Computed values

CeSn3 [Pm-3m]
functional: DFT-r2SCAN
saturation magnetisation μ_0M_s: 0.11 T
DOS spin polarization at EF: 10 %

wurtzite aluminum arsenide [P6₃mc, hexagonal], hole carriers
functional: HSE06 + SOC
maximum PF/τ at 300 K with a Seebeck coefficient of at least 100 μV/K in magnitude: 5.1 ×10¹⁰ W/(m K² s)
maximum PF/τ at 600 K with a Seebeck coefficient of at least 100 μV/K in magnitude: 16 ×10¹⁰ W/(m K² s)

BaMnSe₂ [P2₁/c, monoclinic], T/K = 300
functional: r2SCAN+rVV10
heat-carrier mean free path (median): 22 nm
median phonon group velocity (heat-carrying modes): 1.7 km s⁻¹
τ_median of heat-conducting phonons: 12 ps

double perovskite Sr₂InOsO₆, T/K = 600
functional: DFT-r2SCAN
force from third-order IFCs as % of that from second-order IFCs at classical thermal displacements: 22
four-phonon share of heat-carrying phonon scattering in per cent: 16
off-diagonal contribution to lattice thermal conductivity in percent: 27

MoSi₂(001) on an Ag₂O(110) substrate
functional: r2SCAN+rVV10 with HSE06 band edges
remark: this method failed a lab check: a barrier's change between two metals on one substrate
n-type SBH: -0.02 eV
p-type SBH: 1.05 eV

Ga₂O₃ (gallium oxide) [Cmc2₁, orthorhombic]
functional: DFT-r2SCAN
G: 33 GPa
Young's modulus E: 85 GPa
observed: Ga2O3 (C2/m): shear modulus = 79.9 GPa (single crystal, resonant ultrasound spectroscopy); Ga2O3 (β, C2/m): Young's modulus = 228 GPa (Voigt average from measured single-crystal stiffnesses)

BaMoO₃ [Cm, monoclinic]
functional: DFT-HSE06
high-frequency dielectric constant ε∞: 8.10
index of refraction (n): 2.85
double refraction: 0.794
sub-bandgap reflectance: 0.230
electronic polarizability: 12.2 Å³ per formula unit

Fe4CoSn2 [R-3m], at 12 GPa
functional: DFT-PBEsol
volume per atom: 12.5 A^3/atom

Au₂AgIn [Pmmn, orthorhombic]
functional: DFT-r2SCAN
formation energy per atom: -0.16 eV/atom

Li₃NbO₄ (lithium orthoniobate) [P2/c, monoclinic], Mn_Li center, 2f position, fractional coordinates 0.5, 0.87, 0.25
functional: r2SCAN with HSE06 band edges
remark: further charges may be stable
(3+/2+) triple donor level above the valence band: 2.52 eV
(3+/2+) triple donor level below the conduction band: 2.96 eV
(2+/+) double donor level above the valence band: 3.04 eV
(2+/+) double donor level below the conduction band: 2.43 eV
(+/0) donor level above the valence band: 5.00 eV

ordered In₀.₅Al₀.₂₅Ga₀.₂₅S₀.₅Se₀.₅ [Pm, monoclinic]
functional: PBEsol+D3(BJ)
remark: doubtful: it includes the strain energy of another functional's geometry
formation energy per atom: -0.56 eV/atom

ordered LiBeP₀.₅Sb₀.₅ [P4mm, tetragonal]
functional: PET-OMat-S (machine-learned potential)
lowest ω_opt(Γ) (< 0 if imaginary): 116.5 1/cm
κl,avg (300 K): 4.065 W m⁻¹ K⁻¹
lattice contribution to the thermal conductivity normal to the c axis at 300 K: 4.777 W m⁻¹ K⁻¹
c-axis phonon thermal conductivity κph at T = 300 K: 2.641 W m⁻¹ K⁻¹
mean phonon thermal conductivity κph at 300 K, excluding phonon-isotope scattering: 4.079 W m⁻¹ K⁻¹

Ca₃AlSb₃ [Cmce, orthorhombic]
functional: r2SCAN+rVV10
Vzz at the Al nucleus: -0.77 ×10²¹ V/m²
ηQ(Al): 0.12
magnitude of e²qQ/h at the Al site: 2.74 MHz
highest Al NQR frequency: 0.820 MHz

Rb₂PuBr₆ [Fm3̄m, cubic]
functional: r2SCAN+rVV10
formation energy per atom: -1.81 eV/atom

ordered Hf₀.₅Ti₀.₅O₂ [P2₁/c, monoclinic]
functional: Meep, on r2SCAN with the gap of HSE06
flat-lens zone efficiency at λ = 365 nm: 86 %

Ag4SeF [P21/m]
functional: DFT-r2SCAN
interband imaginary permittivity ε″ at 3 eV: 6.9
interband imaginary permittivity ε″ at 5 eV: 4.7

Sb2S3 [P-3m1]
functional: optB88-vdW
volume per atom: 25.8 A^3/atom
observed: Sb2S3 (Pnma): volume = 24.37 Å³/atom (diffraction)

AcCrGeO₆ [P3̄1c, trigonal]
functional: r2SCAN+U
electron DOS effective mass: 4.8 m_e
effective DOS Nc (T = 300 K): 2.6e+20 cm^-3
energy distance to the next-lowest conduction band with the same spin orientation: 0.00 eV
energy offset to the CBM of the other spin channel: 1.10 eV
hole mass: 4.9 m_e
hole DOS effective mass: 6.3 m_e

Cu₂ZnSnSeSTe₂ [Cm, monoclinic]
functional: DFT-PBEsol
lowest ω_opt(Γ) (< 0 if imaginary): 51.77 1/cm

ScHf2Ti6N9 [R-3]
functional: DFT-r2SCAN
computed energy band gap: 0.00 eV

Mn4Co8Ge3Si [R-3m]
functional: DFT-r2SCAN
product of resistivity and electron mean free path along the least favourable axis: 16.5 ×10⁻¹⁶ Ω m²
transport spin polarization: 99 %

amorphous Hf oxynitride with 49% N
functional: r2SCAN+rVV10
remark: a learned potential made the glass
harmonic lattice specific heat CV at 500 K: 0.286 kJ/(kg K)
harmonic lattice specific heat CV at 600 K: 0.296 kJ/(kg K)

CuMg₁₄FeO₁₆ [P4/mmm, tetragonal]
functional: r2SCAN+U
Cu magnetic moment: -0.48 μB
Fe magnetic moment: 3.69 μB

MnAu₄Al₂ [I4/mmm, tetragonal]
functional: DFT-r2SCAN
maximum spin moment within an atomic sphere: 4.06 μB